DFT results

AuHg2AlS4 (space group I-42m)
functional: hybrid DFT (HSE06)
computed smallest valence-to-conduction band gap at the same k-point: 0.971 eV

4H-Ge (space group P63/mmc)
functional: SCAN
remark: doubtful: the gap is so narrow that the bands may be crossed or inverted
computed smallest valence-to-conduction band gap at the same k-point: 0.060 eV

Zn<sub>4</sub>HgSSe<sub>4</sub> (space group R3m)
functional: hybrid DFT (HSE06)
computed smallest valence-to-conduction band gap at the same k-point: 1.192 eV

SnBiSe3 (space group P21/m), (010) surface, 8.1 Å film
functional: hybrid DFT (HSE06)
computed smallest valence-to-conduction band gap at the same k-point: 1.655 eV

Pb3Mg2S5 (space group R-3m), on the lattice of Pb3Cd2S5
functional: hybrid DFT (HSE06)
computed smallest valence-to-conduction band gap at the same k-point: 1.547 eV

GaAl5SbAs5 (space group P3m1), -4.5% biaxial strain in the (0001) plane
functional: evGW0@r2SCAN
computed smallest valence-to-conduction band gap at the same k-point: 1.526 eV

Ga<sub>5</sub>N<sub>2</sub>P<sub>2</sub>As (space group Imm2), uniaxial strain ∥ [010]: -2%
functional: GW (G₀W₀@r2SCAN)
computed smallest valence-to-conduction band gap at the same k-point: 1.239 eV

M'-TaYO<sub>4</sub>
functional: TASK
computed smallest valence-to-conduction band gap at the same k-point: 5.531 eV
experiment: TaYO4 (C2/c): band gap = 5.0 eV (transmittance)

RuOsSb<sub>4</sub> (space group P2/m)
functional: evGW@r2SCAN
computed smallest valence-to-conduction band gap at the same k-point: 1.130 eV

TaSc<sub>6</sub>O<sub>12</sub>(11-20) surface (space group R-3), 9.2 Å thick layer
functional: hybrid DFT (HSE06)
computed smallest valence-to-conduction band gap at the same k-point: 4.829 eV

AlGa<sub>2</sub>NAs<sub>2</sub> (space group I-4m2), at a pressure of 5 GPa
functional: hybrid DFT (HSE06)
computed smallest valence-to-conduction band gap at the same k-point: 0.823 eV

SrHOI (space group P63mc)
functional: r2SCAN+D4
computed smallest valence-to-conduction band gap at the same k-point: 4.186 eV

C10H12O8 (space group P-1), at 4 GPa
functional: r2SCAN50
computed smallest valence-to-conduction band gap at the same k-point: 7.760 eV

ThNF (space group R-3m), +2.25% biaxial strain in the (0001) plane, other dimensions held
functional: DD-RSH-CAM
computed smallest valence-to-conduction band gap at the same k-point: 4.261 eV
experiment: unstrained ThNF (R-3m): band gap = 3.0 eV (approximate experimental value)

Li2O (space group Pnma), at 4 GPa
functional: DD-RSH-CAM
computed smallest valence-to-conduction band gap at the same k-point: 10.02 eV

Al<sub>2</sub>BP<sub>3</sub>, (100) surface slab, ~7 Å thick, indexed on the ordered crystal's axes, outermost P replaced by Sb
functional: HISS
computed smallest valence-to-conduction band gap at the same k-point: 1.097 eV